Q: What does r2SCAN meta-GGA give for cubic MgZrNiPt (F-43m) (remark: metallic, and in good metals electrons carry most of the heat)?
A: The bulk/shear modulus ratio is 3.01, the longitudinal speed of sound is 4.72 km s⁻¹, the transverse sound velocity is 2.26 km s⁻¹, the Debye velocity is 2.55 km s⁻¹, the T_Debye is 299 K and the minimal lattice thermal conductivity (k_min) is 0.80 W m⁻¹ K⁻¹.

Task: estimate the r2SCAN meta-GGA result for tetragonal W8Fe (I4/mmm).
Answer: volume 15.5 Å3/atom

Task: estimate the r2SCAN meta-GGA result for trigonal SrCaAu2Al2 (P-3m1).
Answer: E_form -0.66 eV atom⁻¹

In the lab, unstrained PbO2 (β, P42/mnm) shows an optical gap of 1.7 eV.
Task: estimate the HSE06 hybrid DFT result for beta-lead(IV) oxide (P42/mnm) (biaxially strained by +0.5% in the (110) plane).
Answer: calculated band gap 0.00 eV

Q: What does AM05 give for tetragonal RbInS2 (I4/mcm)?
A: The mh* (harmonic average over directions) is 0.791 mₑ.

Q: What does r2SCAN meta-GGA give for rhombohedral Zr7PS12 (R-3)?
A: The ρλ along the worst axis is 63.3 ×10⁻¹⁶ Ω m².

Task: estimate the r2SCAN+rVV10 result for monoclinic Sr3Au2Sb2 (C2/m).
Answer: Fermi-level DOS projected onto Sr 4d orbitals (per eV per Sr atom) 0.33, Fermi-level DOS projected onto Au 5d orbitals (per eV per Au atom) 0.062, Fermi-level DOS projected onto Sb 5s orbitals (per eV per Sb atom) 0.034 and Fermi-level DOS projected onto Sb 5p orbitals (per eV per Sb atom) 0.66

Q: What does r2SCAN meta-GGA give for rhombohedral YPd2CuAl4 (R-3m)?
A: The Y 4d PDOS per atom integrated over occupied states is 2.1, the occupied Y 4d band center relative to the Fermi level is -1.73 eV, the Pd 4d PDOS per atom integrated over occupied states is 9.3, the occupied Pd 4d band center relative to the Fermi level is -4.07 eV, the Cu 3d PDOS per atom integrated over occupied states is 9.7 and the occupied Cu 3d band center relative to the Fermi level is -4.02 eV.

Experiment gives unstrained ZrSe3 (ZrSe3 type, P21/m) an optical gap of 1.25 eV.
Q: What does optB86b-vdW give for ZrSe3 (P21/m) (+2% uniaxial strain along [010])?
A: The calculated band gap is 0.50 eV.

Q: What does r2SCAN with HSE06 band edges give for hafnium on the zirconium site (HfZr) in triclinic Hf3ZrO8 (P-1) (in the growth regime where the defect forms most readily) (remark: further charges may be stable; Its formation energy is below zero at every Fermi level, so either the crystal takes up this defect in bulk, or a competing phase that would limit it isn't listed)?
A: The charge-state 0 formation energy (EF at the VB maximum) is -0.19 eV.

Task: estimate the HSE06 hybrid DFT result for tetragonal BaLa2Sc2O7 (P42/mnm).
Answer: volume 14.5 Å3/atom

Q: What does r2SCAN meta-GGA give for Cu3Zn(P2O7)2 (P21/c)?
A: The first-order pressure coefficient of the electronic gap is -33.9 meV/GPa, the calculated volumetric deformation potential of the energy gap is 1.62 eV, the calculated aV (lowest direct gap) is 1.67 eV, the log-log slope of magnetic moment versus volume is -0.03 and the K is 47.7 GPa.

Task: estimate the r2SCAN meta-GGA result for tetragonal YPd4AuAl2 (I4/mmm).
Answer: CIE 1976 lightness 77, CIELAB red-green coordinate a* -2, b* coordinate in CIELAB colour space -1 and CIELAB chroma 2

Task: estimate the DFT (PBEsol) result for monoclinic PbGe3SSe3 (Cm) (uniaxial strain ε = -1.5% along [010]).
Answer: strain energy per atom 1.203 meV atom⁻¹ and uniaxial stress (tension positive) -1.112 GPa

Q: What does r2SCAN meta-GGA give for La4PdPt3 (Pmm2)?
A: The ρλ along the worst axis is 19.9 ×10⁻¹⁶ Ω m².

Q: What does r2SCAN meta-GGA give for tetragonal GaB2N2P (I-4m2) (-1.5% equibiaxial strain in (110), other strain components zero)?
A: The calculated band gap is 1.08 eV.

Task: estimate the r2SCAN+U result for monoclinic TlCoTc2O8 (C2/m).
Answer: mean atoms-in-molecules (AIM) basin volume for Tl 29.3 Å3, mean atoms-in-molecules (AIM) basin volume for Co 9.0 Å3, mean atoms-in-molecules (AIM) basin volume for Tc 11.8 Å3 and mean atoms-in-molecules (AIM) basin volume for O 16.8 Å3

Task: estimate the r2SCAN+U result for orthorhombic CsNaFeO3 (Cmcm).
Answer: volume 15.3 Å3/atom

Experimentally, BAs (F-43m) has a thermal conductivity of 2400 W/(m K) (295 K, nanosecond TDTR with no transducer). Experimentally, BAs (zincblende, F-43m) has a thermal conductivity of 1160 W/(m K) (single crystal, 298 K, natural boron, highest of many spots, time-domain thermoreflectance) and a thermal conductivity of 1000 W/(m K) (single crystal, grown by chemical vapor transport).
Q: What does r2SCAN meta-GGA give for w-boron arsenide?
A: The softest optical mode frequency at q = 0 (negative if unstable) is 138.9 cm-1, the Tr(κL)/3 at 300 K is 1061 W m⁻¹ K⁻¹, the phonon thermal conductivity κph in the plane normal to c at 300 K is 1145 W m⁻¹ K⁻¹, the c-axis κ_lat at 300 K is 891.1 W m⁻¹ K⁻¹ and the mean phonon thermal conductivity κph at 300 K, excluding phonon-isotope scattering is 1222 W m⁻¹ K⁻¹.

Task: estimate the r2SCAN meta-GGA result for α-PbO2-type zinc difluoride.
Answer: principal component of the electric field gradient at the zinc site -0.93 ×10²¹ V/m², EFG asymmetry parameter η at the Zn site 0.32, abs(CQ) for Zn 2.73 MHz, highest zero-field quadrupole resonance frequency of the Zn nuclei 0.804 MHz, principal component of the electric field gradient at the fluorine site -8.19 ×10²¹ V/m² and EFG asymmetry parameter η at the F site 0.60

Q: What does r2SCAN meta-GGA give for tetragonal Ge2AsO6 (P42/mnm)?
A: The volume is 9.8 Å3/atom.

Task: estimate the r2SCAN+SOC result for p-type carriers in arsenopyrite-type rhodium diantimonide (remark: The undoped crystal's own electrons and holes change the coefficient by 10 μV/K or more up to 10¹⁹ per cm³ at 300 K, up to 10²⁰ at 600 K and up to 10²⁰ at 900 K, and the second set's often at heavier doping and lower temperature too. Those values, of which some even have their sign reversed, hang on the gap, and on giving electrons and holes the same relaxation time. HSE06 gives these bands a gap of 0.14 eV).
Answer: Seebeck coefficient S at T = 300 K and doping concentration 1e+18 cm⁻³ 41 μV K⁻¹, Seebeck coefficient S at T = 300 K and doping concentration 1e+19 cm⁻³ 201 μV K⁻¹, Seebeck coefficient S at T = 300 K and doping concentration 1e+20 cm⁻³ 119 μV K⁻¹ and Seebeck coefficient S at T = 300 K and doping concentration 1e+21 cm⁻³ 47 μV K⁻¹

Q: What does r2SCAN meta-GGA give for a carbon substitutional on tin (CSn) (site 1 of 2) in rhombohedral Si2GeSn (R3m) (substitution level 1/8)?
A: The unit-cell parameter a is 4.016 Å, the c-axis length is 39.38 Å, the mean dopant–neighbour distance over the 4 closest atoms is 2.039 Å and the atomic volume change ΔΩ/Ω0 is -5.535 %.

Task: estimate the r2SCAN meta-GGA result for the (001) surface plane of orthorhombic Cu2SnSeS2 (Cmc21) (outermost layer 2 S, subsurface Se).
Answer: workfunction 6.02 eV

Task: estimate the r2SCAN with HSE06 band edges result for Ge on B's site in PbB4O7 (Pmn21) (site 4b at 0.12 0.67 0.49) (remark: further charges may be stable).
Answer: trap level Et − Ev (+/-) 4.07 eV, trap depth Ec − Et (+/-) 1.56 eV and trap level Et − Ev (-/3-) 5.57 eV

Task: estimate the r2SCAN meta-GGA result for CoSi2 on GaSb(001).
Answer: specific interface energy γi 1.53 J/m^2

Q: What does r2SCAN meta-GGA give for Ba4Nb4O11 (P4/mmm)?
A: The unscreened intraband plasma energy is 3.63 eV, the lowest bare plasma energy over all polarisations is 1.85 eV, the first (lowest) plasmon energy is 2.35 eV, the optical transparency window width ΔE above the plasmon is 1.44 eV, the −ε1/ε2 at 633 nm is 1.0 and the solar-weighted absorptance of an optically thick sample is 46 %.

Task: estimate the r2SCAN+rVV10 result for monoclinic Tl3Y2SbSe6 (C2/m).
Answer: energy above the convex hull 3 meV atom⁻¹, cohesive energy 4.10 eV atom⁻¹, density 6.73 g cm⁻³ and heat of formation with spin-orbit effects included -1.160 eV atom⁻¹

Q: What does vdW-DF-cx give for cubic AgPdP (F-43m)?
A: The E_form is -0.01 eV atom⁻¹.

Task: estimate the r2SCAN meta-GGA result for cubic HfTiCoNi (F-43m).
Answer: Ni 3d PDOS per atom integrated over occupied states 8.8 and occupied Ni 3d band center relative to the Fermi level -2.43 eV

Task: estimate the r2SCAN+rVV10 result for monoclinic CsAgHfTe3 (P21/m).
Answer: closest Ag–Te contact distance 2.79 Å, closest Hf–Te contact distance 2.81 Å and closest Cs–Te contact distance 3.74 Å

Q: What does r2SCAN+rVV10 give for Ni(001) on Al2O3(11−20) (corundum structure)?
A: The metal–substrate distance is 1.62 Å.